MnRh3Pt12 (space group P4/mmm) by r²SCAN + spin-orbit coupling => spin magnetisation 0.10 T
W3Ru (space group Pm-3n), vanadium on the W site, substituted fraction x = 1/24 by LDA (remark: doubtful: it includes the strain energy of another functional's geometry) => substitutional energy -0.54 eV
Mn2CoAs3 (space group R-3m) by r²SCAN => magnetic moment 1.37 μ_B/atom
Ca2LaAu3 (space group P4/mmm) by r²SCAN => unscreened Drude plasma frequency ħω_p 5.00 eV, lowest bare plasma energy over all polarisations 4.44 eV, energy of the lowest-lying plasmon 10.78 eV, negative of the ratio of the real to the imaginary part of the permittivity at 633 nm 1.3, solar energy absorption of an opaque layer 33 %, visible transmittance T_vis at a film thickness of 10 nm 56 %
bcc sulfur hexafluoride, under an applied pressure of 4 GPa by HSE06+D3 => calculated VBM–CBM gap 9.45 eV
CoSbAsO6 (space group P-31c), at 300 K by r²SCAN+U => lattice thermal conductivity along the a axis 13 W/mK, b-axis lattice thermal conductivity 13 W/mK, lattice thermal conductivity along [001] 8.1 W/mK
Mn(SO2)2(AsF6)2 (space group Fdd2) by r²SCAN+U => mean onsite force constant of the manganese atoms 136 N/m, mean onsite force constant of the arsenic atoms 829 N/m, mean onsite force constant of the sulfur atoms 715 N/m, mean onsite force constant of the oxygen atoms 366 N/m, mean onsite force constant of the fluorine atoms 184 N/m
MgRhGa2 (space group Cmcm) by r²SCAN => intraband plasma frequency 5.08 eV, rms Fermi velocity ⟨v_F²⟩^(1/2) 6.72 ×10⁵ m/s, ρ·λ 13.9 ×10⁻¹⁶ Ω m², minimum plasma frequency 3.61 eV, plasma frequency along the direction where it is highest 6.58 eV, resistivity–mean free path product along the best axis 9.47 ×10⁻¹⁶ Ω m²
SnSi7 (space group P-4m2) by HSE06 => calculated lowest direct bandgap 0.909 eV
PdSnS4 (space group C2/m) by r²SCAN+rVV10 => electron affinity of the monolayer 5.56 eV, layer thickness between outermost atomic planes 2.82 angstrom, stacking period per layer in the parent crystal 5.55 angstrom, shortest interatomic distance between layers 3.51 angstrom
LaIrCuZn (space group R3m), fixed SrIrCuZn cell by PBEsol+SOC => density of states within about 0.2 eV of the Fermi energy 0.539 states/eV per atom
Fe2Ir6Zn (space group P4_2/mnm) by r²SCAN => Fe spin moment magnitude (with SOC) 3.14 Bohr magnetons, total spin moment M_spin with spin–orbit coupling (SOC) 6.37 μB per formula unit
Sr3Bi2F (space group Pnma) by r²SCAN+rVV10 => Bader partial charge averaged over Sr sites 1.44 e, Bader partial charge averaged over Bi sites -1.70 e, Bader partial charge averaged over F sites -0.91 e
MgTe2O5 (space group Pbcn) by r²SCAN => cell volume per atom 14.6 Å³/atom; vs experimental value: volume = 14.44 Å³/atom (295 K, diffraction)
CaMnO2 (space group Pmmn) by HSE06 => calculated smallest direct gap 3.92 eV
Rb2Ag2GeS4 (space group C2/c), As on the S site (As(S)) (site 2 of 2), substituted fraction x = 1/16 by HSE12 (remark: doubtful) => calculated largest gap near E_F 1.573 eV